Q: What does r2SCAN give for Cu₆MgCa₁₂ [Im3̄]?
A: The volume is 29.6 Å³/atom.

In experiments on C4H5N3I2 (P-1), the volume is 14.32 Å³/atom (150 K, diffraction).
Q: What does r²SCAN+rVV10 give for C4H5N3I2 [P-1]?
A: The volume is 13.8 Å³/atom.